Calculated properties

With GGA-PBE, we obtain for L12 Ag3Mg a density of states within about 0.2 eV of the Fermi level of 0.284 states/eV per atom and a mean Fermi velocity of 12.06 10⁵ m/s.
Calculations on CN2NbTi2 (P3m1) with r2SCAN meta-GGA yield a density of states within about 0.2 eV of the Fermi level of 0.361 states/eV per atom, a shear modulus (Hill average) of 194.0 GPa, a Young's modulus (Hill average) of 477.0 GPa, an elastic constant C11 of 544.3 GPa, an elastic constant C12 of 156.4 GPa and an elastic constant C13 of 181.2 GPa.
With optB88-vdW, we obtain for GeTi (P63/mmc) a density of states within about 0.2 eV of the Fermi level of 0.318 states/eV per atom.
Calculations on B2 AgMg (Pm-3m) (on the lattice of MgHg) with DFT-LDA yield a density of states within about 0.2 eV of the Fermi level of 0.295 states/eV per atom and a mean Fermi velocity of 12.51 10⁵ m/s.
With SCAN, we obtain for C2Sc (P6/mmm) a density of states within about 0.2 eV of the Fermi level of 0.327 states/eV per atom and a mean Fermi velocity of 6.751 10⁵ m/s.
With WC, we obtain for L12 scandium trialuminide a density of states within about 0.2 eV of the Fermi level of 0.314 states/eV per atom and a mean Fermi velocity of 7.565 10⁵ m/s.
Calculations on CuPt (P-6m2) (on the lattice of AlCu) with r2SCAN meta-GGA (remark: doubtful) yield a density of states within about 0.2 eV of the Fermi level of 0.416 states/eV per atom.
With r2SCAN meta-GGA, we obtain for D019 AlLa3 a density of states within about 0.2 eV of the Fermi level of 1.069 states/eV per atom.
Calculations on Bi2Cu3 (P-3m1) with r2SCAN meta-GGA yield a density of states within about 0.2 eV of the Fermi level of 0.340 states/eV per atom.
With WC, we obtain for fcc metallic rhodium (at 15 GPa) a density of states within about 0.2 eV of the Fermi level of 1.171 states/eV per atom and a mean Fermi velocity of 6.606 10⁵ m/s.
With DFT-LDA, we obtain for B2 TiPt (Pm-3m) a density of states within about 0.2 eV of the Fermi level of 1.369 states/eV per atom and a mean Fermi velocity of 4.072 10⁵ m/s.
With GGA-PBEsol, we obtain for Li (metallic lithium) (Im-3m) (-1.6% biaxial strain in the (001) plane) a density of states within about 0.2 eV of the Fermi level of 0.483 states/eV per atom, a mean Fermi velocity of 8.333 10⁵ m/s, a Drude plasma energy (mean over directions) of 6.712 eV, a Drude plasma energy (in the basal plane) of 6.727 eV, a Drude plasma energy (along c) of 6.682 eV and a resistivity times mean free path, ρλ (mean over directions) of 9.421 10⁻¹⁶ Ω m². Experiment gives unstrained Li (Im-3m) a plasma energy of 6.4 eV (by fitting optical data).